First-principles data

## tetragonal PtAu intermetallic [P4/mmm]
SCAN results
remark: doubtful
average DOS within approximately ±0.4 eV of the Fermi level: 0.769 states/eV per atom

## triclinic ordered PdBr0.5Cl1.5 [P1]
r2SCAN+rVV10 results
volumetric mass density: 4.88 g/cc
energy relative to the most stable decomposition products: 5 meV per atom
E_coh: 3.01 eV/atom

## trigonal SiSSe [P3m1], 2D form, 1L
PET-MAD-S 1.6+D3(BJ) (machine-learned potential) results
cleaving energy: 0.35 J m⁻²

## trigonal yttrium aluminum silicide YAl2Si2 [P-3m1]
PBEsol, quasi-harmonic to first order results
PBEsol coefficient of linear thermal expansion (CLTE) at 300 K, averaged over the three axes: 10.1 ppm/°C
linear thermal expansivity α averaged from 300 K to 1000 K using the PBEsol functional: 11.1 ppm/°C
Grüneisen γ (PBEsol, 300 K): 1.31
(∂P/∂T)_V at 300 K from PBEsol: 2.45 MPa/K

## rhombohedral iron chromium oxide Fe3CrO6 [R32]
r2SCAN+U results
formation energy from the elements: -1.86 eV/atom

## trigonal calcium zinc antimonide CaZn2Sb2 [P-3m1], biaxially strained by +2% in the (0001) plane, cell otherwise fixed
r2SCAN results
remark: doubtful
average DOS within approximately ±0.2 eV of the Fermi level: 0.023 states/eV per atom

## AgHF2 [R-3m]
PBE results
m_e*: 0.58 mₑ

## 2H-SnS2 [P-3m1]
HSE06+D3 results
volume per atom: 21.8 Å^3/atom

## orthorhombic InS [Pnnm]
r2SCAN+rVV10 results
largest principal effective mass of holes: 0.93 mₑ
energy separation between the highest and second-highest valence bands at the VBM k-point: 1.00 eV
smallest splitting between the lowest and next conduction bands near the conduction band minimum: 0.63 eV
smallest separation ΔE_min to the next band for near-edge hole states: 0.56 eV
limited DOS effective mass of electrons: 0.54 mₑ

## monoclinic thallium mercury sulfide Tl2Hg3S4 [C2/c]
r2SCAN+rVV10 results
lowest optical phonon frequency at Γ: 20 cm⁻¹
highest zone-centre vibrational frequency including the LO shift: 352 cm⁻¹

## CdHgO2 [P3m1]
PBEsol0 results
calculated energy band gap: 0.60 eV

## tetragonal Na2SnBi intermetallic [P4/mmm]
r2SCAN+rVV10 results
energy width ΔE of the transparent range above the lowest plasmon resonance: 0.00 eV
width of the energy window where the principal components of Re ε differ in sign: 1.17 eV
CIE 1976 a,b chroma: 4
CIELAB L*: 88
color coordinate a*: 0.00
b*: -4

## P2S2BrCl [Pm]
r2SCAN+D4 results
volume per atom: 28.3 Å^3/atom

## cubic zinc vanadium selenide ZnV2Se4 [Fd-3m]
LDA results
remark: doubtful: it includes the strain energy of another functional's geometry
formation energy from the elements: -0.56 eV/atom

## Co3O2(BO3) [P2/m]
r2SCAN+U results
max. atomic moment: 3.05 μB
magnetic polarization J: 1.10 T
experiment: Co3O2(BO3) (Pbam): ordered moment 3.8 μB (for Co, the largest of four cobalt sites, at a low temperature, by neutron diffraction)

## MgHg [Pm-3m]
PBEsol results
e-ph-limited resistivity at 300 K, minimised over current direction: 6.19 μΩ·cm
ρ_max/ρ_min over crystal directions: 1.00
phonon contribution to the electrical resistivity at 77 K (Ziman formula): 1.39 μΩ·cm
phonon-limited (1/ρ)(dρ/dT) at T = 300 K: 0.34 % per K
Drude scattering time τ at 300 K: 8.2 fs
ħω_p (PBEsol): 9.81 eV